Computed values

RbZn2Bi2 (#129) by r2SCAN+rVV10 => net moment 0.00 μB per atom
CuZn2O3 (I4/mmm) by PBEsol+D3(BJ) => largest spin moment on one atom 0.001 μB
CdAu2O4 (I41/a), temperature: 300 by Boltzmann equation in r2SCAN => mean lattice thermal conductivity in r2SCAN at 300 K 6.98 W/(m K)
Ti2Cd (#139), -0.8% biaxial strain in the (001) plane by MACE-MPA-0 (machine-learned potential) (remark: without LO-TO splitting) => top optical phonon 266 cm⁻¹
Zr2N2S (P-3m1), -1% biaxial strain in the (0001) plane by mBJ => hole mass (harmonic mean over directions) 0.498 m_e
cubic antiperovskite Ca3NBi by LAK => volume 24.0 Å³ per atom [experimental value: volume = 23.36 Å³/atom (diffraction)]
Sc3ReC4 (Immm), wavelength: 633, thickness: 10 by DFT (PBE) => least plasma energy over polarisations 1.76 eV, reflectance at 633 nm 41 %, plasmonic quality −ε1/ε2 at 633 nm 0.00, lightness L* 73, redness a* -4, yellowness b* -5
RbLi3Nb4O8 (#164) by r2SCAN meta-GGA => volume 10.5 Å³ per atom
Lu5YNiCu3 (#8) by r2SCAN meta-GGA => highest vibration at Γ, without the longitudinal shift 174 cm⁻¹, lowest optical vibration 53 cm⁻¹, frequency of Y in step with its own copies 115 cm⁻¹
Ba2ZrGeO6 (#225) by DD-r2SCANH with spin-orbit coupling => excess of the least direct gap over the band gap by DD-r2SCANH 0.00 eV
SmLuO3 (#62) by DFT (PBE) => density 8.70 g/cm³, energy above competing phases 45 meV/atom
EuH2B2O3 (#157) by r2SCAN+U, with Eu²⁺ and U = 5 eV => position of the lowest empty 4f level by r2SCAN+U 12.2 eV, position of the highest filled 4f level by r2SCAN+U 1.4 eV
TaNbC (#164), 2 + 2 superlattice by DFT (PBEsol) => energy of formation -0.61 eV per atom
zinc-blende BP (F-43m), +2.25% shear strain between [110] and [001] by DFT (PBEsol) => Poisson's ratio (Hill average) 0.135, longitudinal speed of sound in a polycrystal 11.35 km/s, transverse speed of sound in a polycrystal 7.370 km/s, elastic Debye temperature 1065 K [experimental value: unstrained BP (F-43m): Poisson's ratio = 0.19; unstrained BP (zincblende, F-43m): Debye temperature = 1025 K]
o-HfO2 (#29), +1.6% uniaxial strain along [100] by PET-OMat-S (machine-learned potential) => lowest optical phonon at the zone centre (negative if imaginary) 114.3 cm⁻¹
FeGeSi (#46), (010) facet, 5.7 Å film by SevenNet-0 (machine-learned potential) => surface energy 1.09 J/m²